First-principles data

With r²SCAN, we obtain for the S-N pair (S_N–N_i) in AlN (aluminum nitride) (remark: S_N–N_i(+4) has rearranged away from the named sites; S_N–N_i(+4) may not be converged) a metastable trap level E_t − E_v (4+/3+) of 0.90 eV. With MACE-MPA-0 (machine-learned potential), we obtain for Ca4Zr3O10 (space group I4/mmm) a softest optical mode frequency at q = 0 (negative if unstable) of -159.2 1/cm. Calculations on BaZnSbTe4 (space group P-1) with r²SCAN yield a cell volume per atom of 36.4 Å^3/atom. Calculations on KTlGeSe2S (space group C2/m) with r2SCAN+rVV10 yield a shear modulus μ of 9.4 GPa, a Young's modulus E of 24.4 GPa, a Poisson's ratio σ of 0.30, a crystal density of 4.84 g/cc, a hydrostatic bulk modulus of 19.4 GPa and a universal anisotropy factor A_U of 3.3. Calculations on Ga2Al4As5P (space group P3m1) with GGA-PBEsol yield an elastic Debye temperature θ_D of 372.2 K. Experiment gives Ba3Zr2S7 (P42/mnm) a band gap of 1.28 eV (single crystal, 295 K, photoluminescence peak). Calculations on Ba3Zr2S7 (space group P42/mnm) with r2SCAN0 yield a calculated E_g (direct) of 2.54 eV. With r²SCAN, we obtain for Sr3Cu4Zn4 (space group C2/m) a Fermi-level DOS projected onto Sr 4d orbitals (per eV per Sr atom) of 0.69, a Fermi-level DOS projected onto Cu 3d orbitals (per eV per Cu atom) of 0.070 and a Fermi-level DOS projected onto Zn 3d orbitals (per eV per Zn atom) of 0.006. Calculations on an O vacancy defect in Sr3P6O6N8 (space group P-3) (at the chemical potentials of the host's decomposition phases) with r2SCAN with HSE06 band edges (remark: further charges may be stable) yield an E_f(q = +2, E_F = E_VBM) of -0.71 eV, an E_f(q = +1, E_F = E_VBM) of -0.09 eV and an E_f(q = 0, E_F = E_VBM) of 1.10 eV. Calculations on MnGeSe3 (space group P2_1/m) with r2SCAN+rVV10 yield a DOS at E_F of 0.41 per eV per atom. Calculations on the Mg0.6Hf0.4O1.4/4H-SiC insulator-semiconductor interface with r2SCAN with hybrid band edges (remark: a learned potential made the glass) yield a valence-edge offset (barrier for holes) of 2.616 eV. With r2SCAN with HSE06 band edges, we obtain for an O vacancy defect in double perovskite La2MgPtO6 (site multiplicity 4, Wyckoff letter e, coordinates 0.34 0.21 0.04) (remark: further charges may be stable) a trap level E_t − E_v (2+/+) of 0.46 eV and a trap depth E_c − E_t (2+/+) of 3.44 eV. With MN12-SX, we obtain for Na6CrFeSi2C2O14 (space group Pm) (remark: not the ground state) a net spin moment of 0.31 μB per atom. Calculations on Mg3Ni4Ga2 (space group C2/m) with r²SCAN yield an elastic constant C11 of 88.9 GPa, an elastic constant C12 of 64.1 GPa, an elastic constant C13 of 57.3 GPa, an elastic constant C22 of 200 GPa, an elastic constant C23 of 75.8 GPa and an elastic constant C33 of 146 GPa. Calculations on Ni4PdAlAs (space group P4/mmm) with r²SCAN yield a reflectance at 450 nm of 58 %, a reflectance at 550 nm of 62 %, a reflectance at 633 nm of 67 % and a reflectance at 650 nm of 67 %. In the lab, unstrained MgGeO3 (phase not stated) shows a refractive index of 1.759 (at 589 nm, greatest principal value). With r²SCAN, we obtain for post-perovskite magnesium metagermanate (+2% (010) biaxial strain) a softest optical mode frequency at q = 0 (negative if unstable) of 94.84 1/cm, a one-third of the trace of the high-frequency dielectric tensor of 3.735 and an orientationally averaged refractive index in the long-wavelength limit of 1.933. Calculations on V6Mo2Mn (space group C2/m) with r²SCAN yield an average volume of vanadium atoms by Bader partitioning of 11.8 Å3, an average volume of molybdenum atoms by Bader partitioning of 18.3 Å3 and an average volume of manganese atoms by Bader partitioning of 14.1 Å3. With r2SCAN+rVV10, we obtain for C8H13NO7 (space group P-1) an electron effective mass at 4° from [110] of 6.2 m_0 and an electron effective mass at 15° from [1−10] of 9.7 m_0. With r²SCAN, we obtain for EuTaO4 (space group P2/c) an elastic constant C11 of 294 GPa, an elastic constant C12 of 96.2 GPa, an elastic constant C13 of 120 GPa, an elastic constant C22 of 199 GPa, an elastic constant C23 of 91.4 GPa and an elastic constant C33 of 297 GPa. With r²SCAN, we obtain for Sc2AgGa3 (space group P3m1) a resistivity × MFP, worst axis of 72.4 ×10⁻¹⁶ Ω m². Calculations on PdCo2Pt5Ni2 (space group P2/m) (under uniaxial strain of -2% in the [100] direction) with GGA-PBEsol yield a cell volume per atom of 13.2 Å^3/atom. With r2SCAN+rVV10, we obtain for RbNa2CeBr8 (space group P2/m) a Ce–Br nearest-neighbor distance of 2.78 Å, a Na–Br nearest-neighbor distance of 2.91 Å, a shortest Br–Br bond length of 3.01 Å and a Rb–Br nearest-neighbor distance of 3.40 Å. Calculations on Na2LiFeN2 (space group Ibam) with r2SCAN+rVV10 yield a resistivity × MFP, worst axis of 108 ×10⁻¹⁶ Ω m². Calculations on Ba2Ga3Si2 (space group C2/m) with r²SCAN yield an EFG tensor eigenvalue V_zz for Ba of 1.45 ×10²¹ V/m², a η of the EFG at Ba of 0.80, a size of the Ba NMR quadrupolar coupling C_Q of 8.26 MHz, a highest NQR transition frequency for Ba of 4.55 MHz, an EFG tensor eigenvalue V_zz for Si of 1.48 ×10²¹ V/m² and a η of the EFG at Si of 0.59. Calculations on Zr3Sb2O10 (space group P-1) with r²SCAN yield a formation energy of -2.81 eV/atom.